DFT results

AuPS2 (Pm) was studied in r2SCAN+rVV10 and r2SCAN (remark: signs depend on the cell's orientation), where its piezoelectric matrix element e11 (stress-charge form) equals 0.12 C m⁻², its piezoelectric matrix element e12 (stress-charge form) equals -0.11 C m⁻², its piezoelectric matrix element e13 (stress-charge form) equals -0.03 C m⁻², its piezoelectric matrix element e15 (stress-charge form) equals 0.09 C m⁻², its piezoelectric matrix element e24 (stress-charge form) equals 0.00 C m⁻² and its piezoelectric matrix element e26 (stress-charge form) equals 0.33 C m⁻². Within r2SCAN meta-GGA, the (110) surface of chalcopyrite zinc germanium arsenide is found to have a valence band maximum below the vacuum level of 5.18 eV. NbCrCo (Imma, no. 74) (at 3 GPa) was studied in r2SCAN meta-GGA (remark: without LO-TO splitting), where its highest phonon wavenumber at q = 0 (without LO–TO splitting) equals 336 cm^-1. Within DFT (PBE), spinel FeCr2S4 (Fd-3m) is found to have a spin moment per Fe atom of 2.93 Bohr magnetons and a spin moment per Cr atom of 2.54 Bohr magnetons. As measured, it has an ordered moment of 3.69 μB (for Fe, at 4 K, by neutron diffraction, on a powder) and an ordered moment of 2.9 μB (for Cr, 4.2 K, neutron powder diffraction). SbP2O6 (Cmcm, no. 63) was studied in r2SCAN meta-GGA, where its nearest-neighbour bond length d(P–O) equals 1.48 angstrom and its nearest-neighbour bond length d(Sb–O) equals 2.23 angstrom. LiNbPtCd (F-43m) was studied in PET-OMat-S (machine-learned potential), where its lowest q = 0 optical phonon frequency ν_opt (minus sign if imaginary) equals 154.8 cm^-1. Within r2SCAN+U, ZnNi2O4 (I41/a, no. 88) is found to have a number of 3d electrons per zinc atom in filled states of 9.9, an occupied Zn 3d band centre relative to the VBM of -5.37 eV, a number of 3d electrons per nickel atom in filled states of 8.0, an occupied Ni 3d band centre relative to the VBM of -3.77 eV, a number of 2p electrons per oxygen atom in filled states of 5.1 and an occupied O 2p band centre relative to the VBM of -3.96 eV. Bi2CoPtO8 (Cmmm, no. 65) was studied in r2SCAN+U, where its maximum local spin magnetic moment μ_spin within a sphere equals 2.50 Bohr magnetons. V6Rh12Zn (R-3, no. 148) was studied in r2SCAN meta-GGA, where its average Bader charge of V equals 1.14 e, its average Bader charge of Rh equals -0.61 e and its average Bader charge of Zn equals 0.45 e. TaV2MoO6 (R3) was studied in r2SCAN+U and HSE06 (remark: signs depend on the cell's orientation), where its piezoelectric strain constant d11 equals 2.4 pC/N, its piezoelectric strain constant d14 equals 3.5 pC/N, its piezoelectric strain constant d15 equals -5.9 pC/N, its piezoelectric strain constant d22 equals 1.1 pC/N, its piezoelectric strain constant d31 equals -0.1 pC/N and its piezoelectric strain constant d33 equals -1.7 pC/N. Tl3AsS3 (R3m) (+1.6% biaxial strain in the (0001) plane) was studied in DFT-LDA, where its strain energy equals 1.483 meV per atom and its average in-plane stress (σxx + σyy)/2 (tensile > 0) equals 0.615 GPa. Within HSE06 hybrid DFT, RbOsO4 (I41/a, no. 88) is found to have a magnitude of the largest Os magnetic moment within atomic spheres of 0.32 Bohr magnetons. BaSrIn6 (Pmm2) was studied in r2SCAN meta-GGA, where its Sr quadrupolar coupling constant CQ (absolute value) equals 10.4 MHz and its maximum strontium nuclear quadrupole resonance (NQR) frequency equals 1.73 MHz. Within r2SCAN meta-GGA, the (11-20) surface of ordered Cd0.25Zn0.75Te (R3m, no. 160) (6.5 Å film) is found to have a valence band maximum below the vacuum level of 5.49 eV. Zr3Ta3AlIr (R32, no. 155) (2 + 2 superlattice) was studied in vdW-DF-cx, where its calculated band gap equals 0.00 eV. Within r2SCAN meta-GGA, TaSnSe4 (P2/m) is found to have an electronic density of states near the Fermi level (within about 0.4 eV) of 0.330 states/eV per atom. Ca4V2O9 (P-3c1, no. 165) was studied in GW (G₀W₀@r2SCAN), where its renormalisation factor Z at the valence-band maximum equals 0.72 and its quasiparticle residue at the bottom of the conduction band equals 0.72. La substituting for Hf complexed with In substituting for Hf in monoclinic hafnium oxide was studied in r2SCAN meta-GGA (remark: the host may rearrange around In_Hf–La_Hf(0)), where its E_bind for (In_Hf–La_Hf)^{0} formed from In_Hf^{0} + La_Hf^{0} (positive means attraction) equals 0.72 eV. Within PET-OMat-S (machine-learned potential), BeCd3Se2Te2 (Cmm2, no. 35) is found to have an atomic volume of 29.3 A^3/atom. Cd3Zn2Se2Te3 (R3m, no. 160) was studied in MACE-MPA-0+D3(BJ) (machine-learned potential), where its lowest q = 0 optical phonon frequency ν_opt (minus sign if imaginary) equals 20.23 cm^-1. Within r2SCAN + SOC, electrons in CaPb3 (Pm-3m) (remark: The undoped crystal's own electrons and holes change the coefficient by 10 μV/K or more up to 10²⁰ per cm³ at 300 K, up to 10²¹ at 600 K and up to 10²¹ at 900 K, and the second set's often at heavier doping and lower temperature too. Those values hang on the overlap, and on giving electrons and holes the same relaxation time. r2SCAN can close a real gap. HSE06 gives these bands no gap) is found to have a peak relaxation-time-normalized power factor at 300 K of 39 ×10¹⁰ W/(m K² s), a peak relaxation-time-normalized power factor at 600 K of 73 ×10¹⁰ W/(m K² s) and a peak relaxation-time-normalized power factor at 900 K of 61 ×10¹⁰ W/(m K² s). The (110) surface of CsTh2(PO4)3 (C2/c, no. 15) (O (out of PO) termination above 2 O, Cs, P (out of PO) and O, from the bulk band edges) was studied in HSE06 hybrid DFT, where its valence band maximum below the vacuum level equals 8.48 eV. TiIrGe (P-62m, no. 189) was studied in HSE06 hybrid DFT (remark: without LO-TO splitting), where its highest phonon wavenumber at q = 0 (without LO–TO splitting) equals 308 cm^-1. Within r2SCAN+rVV10, Ca4Bi2O (I4/mmm, no. 139) is found to have a largest longitudinal-mode acousto-optic figure of merit of 7.30 10⁻¹⁵ s³/kg, a maximum Brillouin figure of merit n⁷p²/(ρv) of 257 10⁻⁹ m² s/kg, a pressure derivative of the average refractive index (dn/dP) of 1.73 10⁻³ per GPa and a largest stress-optical coefficient of 17.22 per TPa. Within r2SCAN meta-GGA, PbSnO3 (Fd-3m) is found to have a Fermi-level DOS projected onto Pb 6s orbitals (per eV per Pb atom) of 0.26, a Fermi-level DOS projected onto Pb 6p orbitals (per eV per Pb atom) of 0.046, a Fermi-level DOS projected onto Sn 5s orbitals (per eV per Sn atom) of 0.00, a Fermi-level DOS projected onto Sn 5p orbitals (per eV per Sn atom) of 0.003 and a Fermi-level DOS projected onto O 2p orbitals (per eV per O atom) of 0.46. Within r2SCAN+U, Sr3LaNi2O8 (Amm2, no. 38) is found to have a ρλ product along the least favorable axis of 921 ×10⁻¹⁶ Ω m² and a transport spin polarisation of 100 %. Ru substituting for C in Si2(CN2)N2 (Aea2, no. 41) was studied in r2SCAN with HSE06 band edges, where its (2+/+) defect level above the top of the valence band equals 0.19 eV, its (2+/+) defect level below the bottom of the conduction band equals 5.58 eV, its (+/0) defect level above the top of the valence band equals 2.18 eV, its donor ionization energy (+/0) equals 3.59 eV, its acceptor ionization energy (0/-) equals 2.60 eV and its (0/-) defect level below the bottom of the conduction band equals 3.18 eV. Within r2SCAN meta-GGA, CaRh6As4 (P-6m2, no. 187) (remark: metallic, and in good metals electrons carry most of the heat) is found to have an electronic part of the thermal conductivity at 300 K derived from the electrical resistivity via the W–F law of 12 W/mK, a K/G of 2.79, a longitudinal wave speed cL of 5.43 km/s, a shear-wave speed cs of 2.67 km/s, an average sound speed v_avg of 3.00 km/s, a Debye characteristic temperature of 358 K and a lower limit of lattice thermal conductivity of 0.96 W/mK. Ce2HfO6 (P-3m1) (-2% uniaxial strain along [0001]) was studied in DFT-LDA (remark: doubtful), where its electron effective mass m* equals 3.77 m_e. Ta5VPd4 (Cmmm, no. 65) was studied in r2SCAN meta-GGA, where its calculated band gap equals 0.00 eV. Within r2SCAN meta-GGA, MgAgAu6 (P-6m2, no. 187) (remark: metallic, and in good metals electrons carry most of the heat) is found to have a K/G of 5.31, a longitudinal wave speed cL of 3.25 km/s, a shear-wave speed cs of 1.26 km/s, an average sound speed v_avg of 1.43 km/s, a Debye characteristic temperature of 164 K and a lower limit of lattice thermal conductivity of 0.48 W/mK. Within r2SCAN + SOC, NaGa4I5 (I4/m, no. 87) is found to have an energy separation of the spin-split valence bands of 0.00 meV, a VB spin-splitting coefficient α of 0.00 eV Å, a conduction-band spin splitting Δc of 0.00 meV and a spin-splitting parameter α of the conduction band of 0.00 eV Å.